DFT results

the Hubbard-I limit (on PBEsol, with multiplets scaled as the lanthanides' are) gives U4Os7Si6 in Im-3m, No. 229 a f-ion oxidation state (Hubbard-I) of 4 and a VB → f electron transfer energy in the Hubbard-I limit of 1.0 eV.
the Hubbard-I limit (on PBEsol, with multiplets scaled to measurement) predicts that MgCu2-type PrOs2 has a f-ion oxidation state (Hubbard-I) of 3 and a VB → f electron transfer energy in the Hubbard-I limit of 3.4 eV.